Experiments find that GdCo5 (P6/mmm, 6 atoms per cell) has a volume of the conventional unit cell of 85.48 Å³.
Experiment gives In2Co3S2 (R-3m, hexagonal axes, 21 atoms per cell, 298 K, neutron powder diffraction) a volume of the conventional unit cell of 333.7 Å³.